DFT (PBEsol) predicts that AlSb (under 6 GPa pressure) (remark: doubtful) has an average linear thermal expansion coefficient at room temperature of -0.771 ppm/K and a Gruneisen gamma at room temperature of -0.132. Experiment gives AlSb (F-43m) at ambient pressure a linear thermal expansion coefficient of 4.2 10⁻⁶/K (300 K) and a Grüneisen parameter of 0.6 (high-temperature value, thermal expansion).
DFT (PBEsol) gives rock-salt PbSe in Fm-3m (remark: doubtful) an average linear thermal expansion coefficient at room temperature of 19.69 ppm/K and a Gruneisen gamma at room temperature of 2.211. Measurements on it find a linear thermal expansion coefficient of 19.4 10⁻⁶/K (295 K) and a Grüneisen parameter of 1.65 (NaCl type).
DFT (PBEsol) gives fcc La in Fm$\bar{3}$m (remark: doubtful) an average linear thermal expansion coefficient at room temperature of 3.535 ppm/K and a Gruneisen gamma at room temperature of 0.223. Experimentally, La (P63/mmc) has a linear thermal expansion coefficient of 4.9 10⁻⁶/K (273 to 373 K) and a Grüneisen parameter of 1 (approximate).
DFT (PBEsol) gives CCaN$_{2}$ in R$\bar{3}$m (remark: doubtful) an average linear thermal expansion coefficient at room temperature of 8.984 ppm/K, a CTE ∥ c at room temperature of -0.059 ppm/K and a Gruneisen gamma at room temperature of 0.941.
DFT (PBEsol) gives BiIn$_{4}$P$_{3}$ in I$\bar{4}$2m (remark: doubtful: differences from other cells or methods may come from unequal k-meshes, smearings or other settings) an average linear thermal expansion coefficient at room temperature of 4.324 ppm/K and a Gruneisen gamma at room temperature of 0.529.
DFT (PBE) predicts that rock-salt CsF in Fm-3m (at 2 GPa) (remark: doubtful) has an average linear thermal expansion coefficient at room temperature of 25.66 ppm/K and a Gruneisen gamma at room temperature of 1.547. Measurements on CsF (Fm-3m) at ambient pressure find a linear thermal expansion coefficient of 32 10⁻⁶/K (295 K) and a Grüneisen parameter of 1.49 (298.15 K, thermodynamic).
DFT (PBE) predicts that B1 BrK (under 3 GPa pressure) (remark: doubtful) has an average linear thermal expansion coefficient at room temperature of 20.61 ppm/K and a Gruneisen gamma at room temperature of 1.326. As measured, BrK (Fm-3m) at ambient pressure has a linear thermal expansion coefficient of 43 10⁻⁶/K (293 to 333 K). As measured, BrK (rock salt, Fm-3m) at ambient pressure has a Grüneisen parameter of 1.448 (single crystal, 300 K).
DFT (PBEsol) predicts that HgTe in F$\bar{4}$3m (remark: doubtful) has an average linear thermal expansion coefficient at room temperature of 5.691 ppm/K. In the lab, it shows a linear thermal expansion coefficient of 4 10⁻⁶/K (zincblende, 300 K).
DFT (PBEsol) predicts that AsBiY$_{2}$ in P4/mmm (remark: doubtful: differences from other cells or methods may come from unequal k-meshes, smearings or other settings) has an average linear thermal expansion coefficient at room temperature of 12.22 ppm/K and a Gruneisen gamma at room temperature of 1.715.